First-principles data

| Formula | Symmetry | Case | Method | Remark | Result | measured |
|---|---|---|---|---|---|---|
| CeCu₂NpO₂S₂ | P4mm, #99 | - | DFT-r2SCAN | - | opposite-spin valence band edge below the VBM 1.34 eV; fully spin-polarised energy range at the bottom of the conduction band 0.40 eV | - |
| Ta-V compound Ta₄V₉ | R-3m, #166 | - | DFT-r2SCAN | - | electronic density of states N(E_F) with SO coupling 0.99 per eV per atom; atomization energy per atom with SOC 5.58 eV/atom | - |
| strontium selenide (SrSe₂) | Pnma, #62 | - | r2SCAN+rVV10 | - | single-crystal elastic constant C11 86.2 GPa; single-crystal elastic constant C12 38.3 GPa; single-crystal elastic constant C13 31.7 GPa; single-crystal elastic constant C22 98.2 GPa; single-crystal elastic constant C23 26.4 GPa; single-crystal elastic constant C33 92.4 GPa | - |
| α-Si3N4 | P31c | interstitial Si | r2SCAN with HSE06 band edges | - | (3+/2+) charge transition level above the VBM 0.44 eV; (3+/2+) charge transition level below the CBM 5.69 eV; (2+/1+) charge transition level above the VBM 2.84 eV; (2+/1+) charge transition level below the CBM 3.29 eV; (1+/0) charge transition level above the VBM 3.65 eV; (0/1-) charge transition level above the VBM 4.16 eV | - |
| Pr6Ti2O6S7 | P21/m | - | r2SCAN shifted to the HSE06 gap | 4f levels left out | calculated absorption onset relative to the band gap 0.35 eV; direct absorption edge (α = 10 μm⁻¹) 3.12 eV; direct absorption coefficient at 589 nm 0.020 per μm; ideal PCE at 0.5 μm absorber thickness (direct transitions only) 14.1 % | - |
| tantalum boride (TaB₂) | I4₁/amd, #141 | - | DFT-r2SCAN | - | mean atomic volume 9 Å3/atom | TaB2 (P6/mmm): volume 8.90 Å³/atom (diffraction) |
| Ta-Fe-Cu compound Ta₄FeCu | P4/mcc, #124 | - | DFT-r2SCAN | - | ⟨q_Bader⟩(Ta) 0.58 e; ⟨q_Bader⟩(Fe) -1.21 e; ⟨q_Bader⟩(Cu) -1.12 e | - |
| alpha-Al₂O₃ | R-3c, #167 | defect pair of the oxygen vacancy and an interstitial hydrogen atom | DFT-HSE06 | shallow levels aren't counted | highest thermodynamically stable charge state 3 e; lowest stable q -3 e | - |
| Y-Pd-Zn-Al compound YPd₄ZnAl₂ | R-3m, #166 | - | DFT-r2SCAN | - | principal EFG component V_zz at the Y site -3.38 ×10²¹ V/m²; η_Q(Y) 0.00; principal EFG component V_zz at the Zn site -0.16 ×10²¹ V/m²; η_Q(Zn) 0.00; Zn quadrupolar coupling constant C_Q (absolute value) 0.463 MHz; max. NQR freq. (Zn) 0.139 MHz | - |
| In₅GaAsPSb₄ | Cm, #8 | - | r2SCAN+D3(BJ) | - | mean atomic volume 31 Å3/atom | - |
| palladium silicide (Pd₃Si) | C2/m, #12 | - | DFT-HSE06 | - | density of states within about 0.4 eV of the Fermi energy 0.183 states/eV per atom | - |
| MoSeS | P-3m1 | - | r2SCAN with spin–orbit coupling | The undoped crystal's own electrons and holes change the coefficient by 10 μV/K or more up to 10¹⁹ per cm³ at 900 K, and the second set's often at heavier doping and lower temperature too. Those values hang on the gap, and on giving electrons and holes the same relaxation time. r2SCAN usually makes a gap too narrow. HSE06 gives these bands a gap of 1.29 eV | undoped Seebeck coefficient at 600 K -177 uV/K; undoped Seebeck coefficient at 900 K -104 uV/K | - |
| Hf-Be compound HfBe₅ | P6/mmm, #191 | - | r2SCAN with spin–orbit coupling | The undoped crystal's own electrons and holes change the coefficient by 10 μV/K or more up to 10²¹ per cm³ at 300 K, up to 10²¹ at 600 K and up to 10²¹ at 900 K, and the second set's often at heavier doping and lower temperature too. Those values hang on the overlap, and on giving electrons and holes the same relaxation time. HSE06 gives these bands no gap | undoped a-axis Seebeck coefficient at room temperature 10 uV/K; undoped a-axis Seebeck coefficient at 600 K 15 uV/K; undoped a-axis Seebeck coefficient at 900 K 16 uV/K; intrinsic Seebeck coefficient along the c axis at room temperature 10 uV/K; intrinsic Seebeck coefficient along the c axis at 600 K 17 uV/K; intrinsic Seebeck coefficient along the c axis at 900 K 19 uV/K | - |
| RbCu2TaS4 | Ama2 | - | DFT-r2SCAN | - | distance to the convex hull 0.0 meV atom⁻¹; E_coh 4.57 eV/atom; calculated density 4.43 g/cm3; ΔE_f with SOC -1.025 eV/atom | - |
| Cr-Ru-Ir compound CrRu₂Ir₆ | C2/m, #12 | (001) plane strained biaxially by +1.6%, remaining dimensions unchanged | MACE-MPA-0 (machine-learned potential) | - | elastic strain energy 19.09 meV atom⁻¹; mean in-plane stress (negative in compression) 12.83 GPa | - |
| Fm-3m KCl(110) on F-43m ScNiBi(110), fit 2 | - | - | r2SCAN+rVV10 with HSE06 band edges | - | hole barrier from the film into the substrate -5.92 eV; electron barrier from the substrate into the film 0.468 eV | - |
| Si₂Te₃ | C2, #5 | (001) face | DFT-r2SCAN | - | VBM depth below vacuum (semi-local functional) 5.28 eV; surface electron affinity (semilocal DFT) 3.82 eV | - |
| lanthanum iridium arsenide (La₆Ir₃As) | P2₁/m, #11 | - | DFT-r2SCAN | - | electronic density of states N(E_F) with SO coupling 0.56 per eV per atom | - |
| PbNpO₂(TeO₃)₂ | C2/m, #12 | - | r2SCAN+rVV10 | - | interlayer spacing in the crystal 6.11 Å; shortest interlayer contact distance d_min 2.84 Å | - |
| Ba2AgP | R3m | - | PET-OMat-S (machine-learned potential) | - | lowest zone-centre optic mode frequency (negative when imaginary) 50.42 cm⁻¹ | - |
| ZnTiTeO6 | P-31c | - | DFT-HSE06 | - | calculated band-gap energy 4.1 eV | - |
| gallium aluminum arsenide (GaAl₂As₃) | Cc, #9 | magnesium substitutional on aluminum, site 4a: 0.5 0.08 0.5 | DFT-HSE06 | - | (0/1-) charge transition level above the VBM 0.05 eV; (0/1-) charge transition level below the CBM 2.03 eV | - |
| Sc-Mg-In compound Sc₃MgIn₂ | C2/m, #12 | - | DFT-r2SCAN | elastically unstable | calculated density 4.81 g/cm3 | - |
| lithium cerium antimonide (Li₃CeSb₂) | P-3m1, #164 | - | DFT-r2SCAN | - | Δa/a (%) per 1% ΔV/V 0.33; % change in c per 1% change in cell volume 0.34 | - |